Simulation summary

Mg4 S1 Se2 Te1 [P-4m2, tetragonal]
functional: GW (G0W0 from r²SCAN)
theoretical min. direct gap: 3.99 eV
quasiparticle weight at the valence band maximum: 0.79
QP weight at the CBM: 0.82
theoretical SOC-corrected band gap: 3.75 eV
theoretical smallest direct gap including spin–orbit coupling (SOC): 3.75 eV

a-B54C46 (density 1.868 g/cm³)
functional: r²SCAN+rVV10
remark: a learned potential made the glass
phonon heat capacity C_v(500 K) in the harmonic approximation: 1.55 kJ/(kg K)
phonon heat capacity C_v(600 K) in the harmonic approximation: 1.70 kJ/(kg K)

C2H3O3PPb [R-3]
functional: r²SCAN+rVV10
ratio of bulk to shear moduli (K/G): 1.55
longitudinal sound velocity: 3.00 km/s
shear wave velocity: 1.77 km/s
average speed of sound: 1.96 km/s
Debye temperature: 250 K
glass limit of κ_lat: 0.67 W m-1 K-1

Cd3 Te4 Zn1 [P-43m, cubic]
functional: r²SCAN+rVV10
energy above hull (E_hull): 8 meV/atom
E_coh: 2.47 eV atom⁻¹
crystal density: 5.77 g/cm^3
ΔH_f (incl. SOC): -0.505 eV atom⁻¹

P21/m V2O5 (001) deposited on P42/nmc HfO2 (101)
functional: r²SCAN+rVV10
work of interfacial separation: 0.558 J m-2
d_min (film–substrate): 2.26 Å
interfacial dipole shift: -0.0201 eV

N1 Nb1 Sn1 Ti2 [Cmcm, orthorhombic], 119Sn Mössbauer spectrum
functional: DFT (r2SCAN)
isomer shift at Sn nuclei (CaSnO3 or SnO2 standard): 1.66 mm/s
Mössbauer quadrupole splitting of tin: -1.67 mm/s
V_zz at the Sn nucleus: 19.8 ×10²¹ V/m²
Sn-site field-gradient asymmetry parameter: 0.34

Ba2RhTaO6 [P63/mmc], at 600 K
functional: DFT (r2SCAN)
frequency at which the normalised accumulated lattice thermal conductivity reaches 50%: 62 cm⁻¹
frequency at which the normalised accumulated lattice thermal conductivity reaches 90%: 258 cm⁻¹

Heusler Co2TiSn
functional: DFT (r2SCAN)
mean atomic volume: 14 Å^3/atom
lab value: volume 14.02 Å³/atom (diffraction)

Bi1 O3 Y1 [R3c, rhombohedral], point defect Sn_Bi
functional: DD-RSH-CAM
E(+/−) - E_VBM: 2.80 eV
E_CBM - E(+/−): 2.26 eV

BaPdTeO6 [P312], Te on Pd's site
functional: r²SCAN with HSE06 band edges
remark: further charges may be stable
E(2+/0) - E_VBM: 2.27 eV
E_CBM - E(2+/0): 1.05 eV

Y3Mg9Ag2 [Immm]
functional: DFT (r2SCAN)
rigidity modulus: 16.5 GPa
Young's modulus of elasticity: 44.4 GPa
Poisson's ratio ν: 0.35
crystal density: 3.49 g/cm^3
bulk modulus −V(∂P/∂V): 47.8 GPa
universal anisotropy index A^U: 2.8

Be1 Cd1 Te2 [I-42d, tetragonal], point defect V_Te
functional: DD-RSH-CAM
remark: further charges may be stable
E(2+/0) - E_VBM: 0.95 eV
E_CBM - E(2+/0): 2.06 eV
E(0/2−) - E_VBM: 2.33 eV
E_CBM - E(0/2−): 0.68 eV

B2 Ba1 Se4 [Cccm, orthorhombic], point defect K_Ba
functional: r²SCAN+rVV10 with HSE06 band edges
remark: further charges may be stable
acceptor ionization energy (0/−): 0.27 eV
E_CBM - E(0/−): 2.27 eV

Gd1 P5 [P21/m, monoclinic]
functional: DFT (r2SCAN)
average on-site IFC (Gd): 123 N/m
average on-site IFC (P): 198 N/m

(0 1 1)-oriented Gd5 O12 Y3 surface [I212121, orthorhombic], outermost layer GdO3, subsurface GdY, GdO3 and GdO2, from the bulk band edges
functional: hybrid DFT (HSE06)
surface IP: 5.5 eV

4H-BaRuO3 [P63/mmc], at 300 K
functional: DFT (r2SCAN)
cubic force at classical thermal amplitudes (% of harmonic): 19
percentage contribution of four-phonon processes to the scattering of heat-carrying phonons: 12
Wigner coherence term as a percentage of total κ_L: 8

InGa3BP5 [R3m]
functional: hybrid DFT (HSE06)
theoretical energy gap: 1.0 eV

Pnnm Pd2B(010) on Fm-3m MgO(100)
functional: r²SCAN+rVV10 with HSE06 band edges
remark: this method failed a lab check: a barrier's change between two metals on one substrate
barrier height Φ_Bn: 3.67 eV
barrier height Φ_Bp: 3.03 eV

Na3BiCl6 [R-3]
functional: r²SCAN+rVV10
mean atomic volume: 27 Å^3/atom

Al3 Pd4 Sc1 [R-3m, rhombohedral]
functional: DFT (r2SCAN)
worst-axis resistivity scaling figure of merit ρ_0 × λ: 11.3 ×10⁻¹⁶ Ω m²

Li2PtS2 [Immm]
functional: DFT (r2SCAN)
V_zz at the Li nucleus: -0.013 ×10²¹ V/m²
Li-site field-gradient asymmetry parameter: 0.61
magnitude of the Li quadrupole coupling constant: 0.013 MHz
highest-frequency Li NQR line: 0.007 MHz
V_zz at the S nucleus: -10.6 ×10²¹ V/m²
S-site field-gradient asymmetry parameter: 0.48

Ca3Au2Bi2 [Cmmm]
functional: r²SCAN+rVV10
Im ε_inter at ħω = 0.5 eV: 29
Im ε_inter at ħω = 0.75 eV: 11
Im ε_inter at ħω = 1 eV: 7.6
Im ε_inter at ħω = 1.25 eV: 7.7
Im ε_inter at ħω = 1.5 eV: 10
Im ε_inter at ħω = 2 eV: 12

Zr4IrGa [I422]
functional: DFT (r2SCAN)
minimum Ir–Ga interatomic distance: 2.70 Å
minimum Zr–Ir interatomic distance: 2.85 Å

B1 Na1 O8 S2 [P2/c, monoclinic], point defect V_O, 4g (0.33, 0.34, 0.81)
functional: r²SCAN with HSE06 band edges
remark: further charges may be stable
E_ZPL (electron capture, initial charge +2): 6.09 eV
Franck-Condon shift d_FC for capture of an electron by a center of charge +2: 4.38 eV
average phonon energy for electron capture in charge state +2: 36 meV
Huang–Rhys factor S (lower bound, electron capture, q = +2): 120.1
classical electron capture barrier for charge state +2: 0.17 eV
peak photon energy emitted if electron capture by the +2 charge state is radiative: 1.71 eV